r2SCAN predicts that Fe₃GeNi₆ (P2₁/m, #11) has an electrons per atom (filled shells, Ge 4p) of 3.2 and a band centre from the Fermi level (filled shells, Ge 4p) of -4.94 eV.
PET-OMat-S (machine-learned potential) predicts that CoMoTiW (Imm2, #44) (in the unit cell of TiNbMoCo) has a shear modulus (Hill average) of 56.99 GPa, a Young's modulus (Hill average) of 153.7 GPa, a Poisson's ratio (Hill average) of 0.348, a longitudinal speed of sound in a polycrystal of 4.832 km/s, a transverse speed of sound in a polycrystal of 2.332 km/s and an elastic Debye temperature of 314.3 K.
r²SCAN with spin–orbit coupling gives RbY(SO4)2 (P2/c) a valence spin splitting of 0.00 meV, a valence spin splitting coefficient α of 0.00 eV Å, a conduction spin splitting of 0.00 meV and a conduction spin splitting coefficient α of 0.00 eV Å.
r2SCAN gives Al₆PdRu₅ (Immm, #71) a shear modulus of 116 GPa, a Young's modulus of 295 GPa, a Poisson ratio of 0.27, a density of 8.02 g/cm³, a hydrostatic bulk modulus of 213 GPa and a universal anisotropy index of 0.04.
r2SCAN gives Ba₂CuPt₂ (Immm, #71) a field gradient Vzz (Ba) of 9.43 ×10²¹ V/m², a field gradient's asymmetry (Ba) of 0.92, a quadrupole coupling size (Ba) of 53.8 MHz, a highest NQR line (Ba) of 30.4 MHz, a field gradient Vzz (Cu) of -6.60 ×10²¹ V/m² and a field gradient's asymmetry (Cu) of 0.99.
r2SCAN predicts that BiTeU (P4/nmm, #129) (+2% (001) biaxial strain) has a net magnetic moment of 0.9 μB per atom. In the lab, unstrained BiTeU (P4/nmm) shows a saturation moment per atom of 0.7333 μB (single crystal, along c, 2 K, VSM magnetisation against field).
r²SCAN+U predicts that CoF₆Fr₃ (P1̄, #2) has a sizes of spin moments (with spin-orbit coupling, Co) of 3.15 μB.
r²SCAN+rVV10, with independent particles gives 2H-TaS2 (P63/mmc) a film's extinction coefficient k at 365 nm of 1.06 and a film's refractive index n at 365 nm of 3.22.
PBEsol predicts that Al₄CoCu₂ (P4/mmm, #123) has an elastic constant C33 of 205.9 GPa, an elastic constant C44 of 89.92 GPa, a Poisson's ratio (Hill average) of 0.276, a longitudinal speed of sound in a polycrystal of 6.590 km/s, a transverse speed of sound in a polycrystal of 3.664 km/s and an elastic Debye temperature of 509.7 K.
r²SCAN+U gives Tl2NiHfO6 (R3) a mean Bader basin volume (Tl) of 16.0 Å³, a mean Bader basin volume (Ni) of 8.9 Å³, a mean Bader basin volume (Hf) of 9.9 Å³ and a mean Bader basin volume (O) of 12.4 Å³.
r2SCAN predicts that Sc4RhPd2Ag (R-3m) has a width of hyperbolic range of 0.00 eV and a mean interband ε2 from 800 to 2500 nm of 27.
r²SCAN+rVV10 gives CuCo2Se3 (P-3m1) a formation energy of -0.2 eV per atom.